First-principles data

| formula | symmetry | system | expt. | theory | remark | calculated band-gap energy [eV] |
|---|---|---|---|---|---|---|
| C16H16O7 | Fdd2 | - | - | HSE06 | - | 5.80 |
| NiO₄Te | P2₁/c, no. 14 | - | - | HSE06 | - | 2.56 |
| K3Nd2YSe6 | C2/m | - | - | r2SCAN+rVV10 | 4f levels left out | 2.19 |
| Rb₂Se₂TeV | C2/m, no. 12 | - | - | r2SCAN+rVV10 | - | 0.75 |
| CoFe₂Ge₈Ni | Immm, no. 71 | biaxially strained by -1.6% in the (010) plane | - | r2SCAN | - | 0.00 |
| GePt₂Y | Pnma, no. 62 | (110) surface, 7.6 Å slab | - | HISS | - | 0.00 |
| Ca₇CdO₈ | Fm3̄m, no. 225 | - | - | HSE06 | - | 4.87 |
| Y6SnS4 | Cmcm | - | - | HSE06 | - | 0.00 |
| Al₃AsS₃ | Cm, no. 8 | - | - | r2SCAN+rVV10 | - | 1.79 |
| BeCsLaSe₃ | Cmcm, no. 63 | - | - | HSE06 | - | 3.08 |
| CuEuO₆Se₂ | C2/c, no. 15 | - | - | r2SCAN+U | - | 0.00 |
| Pt4Zn3Al | I4/mmm | - | - | WC | - | 0.00 |
| AlPd | P2₁3, no. 198 | - | - | HSE06 | - | 0.00 |
| BN | P6̄m2, no. 187 | uniaxial [11̄00] strain of -4.5%, laterally clamped | unstrained BN (P-6m2): optical gap = 6.04 eV (deep-UV cryogenic micro-photoluminescence of the exciton) | rVV10 | - | 4.33 |
| N | Cmcm | at 4.5 GPa | N2 (Pa-3): optical gap = 8.5 eV (film, 6 K, VUV absorption) | QSGW | - | 13.12 |
| Al₃AsP₂ | Imm2, no. 44 | 1 GPa | - | PBEsol+D3(BJ) | - | 1.34 |